Y2C electride / PBEsol / mean carrier speed at the Fermi energy: 2.289 10⁵ m/s
rhombohedral Bi2SeS2 (space group R-3m, rhombohedral) / rev-vdW-DF2 / formation energy from the elements: -0.4 eV atom⁻¹
Ag3Zn7Ga (space group P3m1) / r²SCAN / interband part of Im ε(ω) at a photon energy of 0.5 eV: 176 / interband part of Im ε(ω) at a photon energy of 0.75 eV: 87 / interband part of Im ε(ω) at a photon energy of 1 eV: 62 / interband part of Im ε(ω) at a photon energy of 1.25 eV: 44 / interband part of Im ε(ω) at a photon energy of 1.5 eV: 33 / interband part of Im ε(ω) at a photon energy of 2 eV: 22
trigonal K3SrB2O6 (space group P-3m1, trigonal) / r²SCAN / plasma frequency: 0.98 eV / root-mean-square Fermi velocity: 1.16 ×10⁵ m/s / interconnect figure of merit ρλ: 62.6 ×10⁻¹⁶ Ω m² / minimum unscreened plasma frequency: 0.17 eV / Drude plasma energy (maximum over directions): 1.19 eV / resistivity–mean free path product along the best axis: 42.3 ×10⁻¹⁶ Ω m²
LaSn3Si3 (space group P-3) / r²SCAN / formation energy from the elements: -0.3 eV atom⁻¹
monoclinic C8H10Br2MnN4O2 (space group C2/c, monoclinic) / r2SCAN+rVV10 / magnitude of e²qQ/h at the O site: 9.14 MHz / highest nuclear quadrupole resonance frequency of oxygen: 2.50 MHz / EFG Vzz (Br): 9.76 ×10²¹ V/m² / electric field gradient asymmetry η at the bromine nucleus: 0.47 / magnitude of e²qQ/h at the Br site: 72.9 MHz / highest nuclear quadrupole resonance frequency of bromine: 37.7 MHz
orthorhombic ordered PbSe0.5S1.5 (space group Cmmm, orthorhombic) / PBEsol / volume: 24 A^3/atom
tetragonal GaLu3Ca2Si2O12 (space group I41/acd, tetragonal) / an estimate of Ce³⁺'s light (PBEsol ΔSCF and a learned potential's force constants, scaled to measurement) / estimated Ce³⁺ 5d→4f emission energy: 2.56 eV
monoclinic ZrO2 / HSE06 / minimum first-shell distance around Zr: 2.049 Å / distance from Zr to its farthest first-shell neighbor: 2.265 Å
α-AuSe (space group C2/m, monoclinic), positive charge carriers (holes) / HSE06 + spin-orbit coupling / S (300 K, doping 1e+18 cm⁻³): -17 μV/K / S (300 K, doping 1e+19 cm⁻³): -17 μV/K / S (300 K, doping 1e+20 cm⁻³): -16 μV/K / S (300 K, doping 1e+21 cm⁻³): 16 μV/K
cubic IrCeSi (space group P213, cubic) / r²SCAN / bulk elastic modulus: 113 GPa
monoclinic AlCuTeS (space group Cc, monoclinic), silicon at the aluminum position (Si(Al)) / r2SCAN with HSE06 band edges / trap level Et − Ev (0/+): 1.56 eV / trap depth Ec − Et (0/+): 0.92 eV / trap level Et − Ev (−/0): 1.57 eV / trap depth Ec − Et (−/0): 0.91 eV